Simulation summary

DFT (r2SCAN) predicts that Au3SnP7 [P21/m] has an elastic constant (C11) of 171 GPa, an elastic constant (C12) of 61.9 GPa, an elastic constant (C13) of 48.6 GPa, an elastic constant (C22) of 158 GPa, an elastic constant (C23) of 42.2 GPa and an elastic constant (C33) of 216 GPa.

DFT (r2SCAN) predicts that GaSeF [P63mc] has a hole mass (harmonic mean over directions) of 0.173 m_e.

DFT (r2SCAN) gives Sc3PdCu2Al3 [P-62m] a permittivity at 633 nm (ε1) of -2.7 and a permittivity at 633 nm (ε2) of 20.

DFT (r2SCAN) predicts that a (110)-cut slab of MoP (t ≈ 8 Å, outermost P atoms replaced with As) has a work function of 4.4 eV.

PET-MAD-S 1.6 (machine-learned potential) gives ε-TaN [P-62m] (at 8 GPa) a volume of 11 Å³ per atom. Experiment gives TaN (P-62m) at ambient pressure a volume of 11.34 Å³/atom (diffraction).

r²SCAN with spin–orbit coupling gives valence-band holes in kesterite Ag2ZnSnS4 (remark: The undoped crystal's own electrons and holes change the coefficient by 10 μV/K or more up to 10¹⁸ per cm³ at 900 K, and the second set's often at heavier doping and lower temperature too. Those values hang on the gap, and on giving electrons and holes the same relaxation time. r2SCAN usually makes a gap too narrow. HSE06 gives these bands a gap of 1.63 eV) a highest power factor over relaxation time (300 K) of 11 ×10¹⁰ W/(m K² s), a highest power factor over relaxation time (600 K) of 31 ×10¹⁰ W/(m K² s) and a highest power factor over relaxation time (900 K) of 47 ×10¹⁰ W/(m K² s).

MACE-MPA-0 (machine-learned potential) gives Mg5Zr4 [I4/mmm] a volume of 23 Å³ per atom.

r²SCAN+rVV10 with HSE06 band edges predicts that an Al monovacancy in CdAlAsSe [R3m] (under the most favorable growth conditions for the defect) (remark: further charges may be stable) has a formation energy with Fermi level in mid gap of 3.19 eV.

r²SCAN+U gives La4CoO8 [C2/c] a shear modulus of 64.5 GPa, a Young's modulus of 163 GPa, a Poisson ratio of 0.26, a density of 6.79 g/cm³, a hydrostatic bulk modulus of 113 GPa and a universal anisotropy index of 0.19.

DFT (r2SCAN) gives CaZn2Al4 [Cmmm] a states at the Fermi level of 0.29 per eV per atom.

r²SCAN+rVV10 gives BeO(11-20) on a GeS(100) substrate, coincidence cell 2 a work of separation of 0.330 J/m², a shortest distance across of 2.90 Å and an interface dipole of 0.139 eV.

r²SCAN+rVV10 with HSE06 band edges gives Mg incorporated on the Dy sublattice in NaDySe2 [R-3m] (remark: further charges may be stable) a zero phonon line (electron capture at charge 0) of 2.31 eV.

r²SCAN+rVV10 predicts that Y2GeSe [R-3m] has an interband ε2 (3 eV) of 8.2 and an interband ε2 (5 eV) of 7.4.

r²SCAN+rVV10 with HSE06 band edges predicts that interstitial S in CsPrS2 [R-3m] (under the most favorable growth conditions for the defect) has a formation energy with Fermi level at valence band top (charge +4) of 0.66 eV, a formation energy with Fermi level at valence band top (charge +3) of 0.19 eV, a formation energy with Fermi level at valence band top (charge +2) of -0.06 eV, a formation energy with Fermi level at valence band top (charge +1) of 0.72 eV, a formation energy with Fermi level at valence band top (charge 0) of 1.21 eV and a formation energy with Fermi level at valence band top (charge -2) of 6.72 eV.

DFT (r2SCAN) predicts that Rb2SnF8 [C2/m] has an energy above hull of 24 meV/atom, a cohesive energy of 3.51 eV/atom, a density of 3.62 g/cm³ and a formation energy with spin-orbit coupling of -2.437 eV/atom.

DFT (r2SCAN) gives Co4AlSe8 [F-43m] a net moment of 0.0 μB per atom.

DFT (r2SCAN) predicts that TiGeO4 [Cmmm] (at 600 K) has a lattice thermal conductivity of 8.7 W/(m K), an isotopically pure lattice thermal conductivity of 8.8 W/(m K), a lattice thermal conductivity in 100 nm grains of 7.0 W/(m K), a lattice thermal diffusivity of 2.3 mm²/s, an isochoric heat capacity of 3.81 MJ/(m³ K) and a heat capacity weighted anharmonic linewidth percent of frequency of 5.5.

r²SCAN+rVV10 with HSE06 band edges predicts that Cl on S's site in ZrS2 [P63mc] (site 2a at 0 0 0.12, in the growth that favours it most) has a formation energy with Fermi level in mid gap of -0.34 eV.

r²SCAN+rVV10 predicts that Zn2InGaO5 [P63/mmc] has a density of 6.27 g/cm³, an energy above competing phases of 17 meV/atom and a cohesive energy of 4.46 eV/atom.

hybrid DFT (HSE06) predicts that Sr2NpMoO6 [P21/c] has a theoretical band gap of 1.5 eV.

r²SCAN+U gives Cs2NaCoF6 [C2/m] an electrons per atom (filled shells, Cs 5p) of 5.9, a band centre from the valence band top (filled shells, Cs 5p) of -4.95 eV, an electrons per atom (filled shells, Co 3d) of 6.6, a band centre from the valence band top (filled shells, Co 3d) of -4.24 eV, an electrons per atom (filled shells, F 2p) of 5.7 and a band centre from the valence band top (filled shells, F 2p) of -1.78 eV.

DFT (LDA) predicts that Cd2SnGeBr8 [P-1] (remark: doubtful: it includes the strain energy of another functional's geometry) has an energy of formation of -1.0 eV per atom.

DFT (r2SCAN) gives the gallium 2p core state in luzonite-type In0.75Ga0.25As [P-43m] (reference: gallium, in space group 64) a binding energy from the valence band top of 1116.67 eV, a binding energy shift of 0.27 eV, an initial state part of the shift of -0.29 eV and a screening part of the shift of 0.56 eV.

DFT (r2SCAN) predicts that CaNi6Cu6 [Immm] has an interband ε2 (3 eV) of 12 and an interband ε2 (5 eV) of 6.7.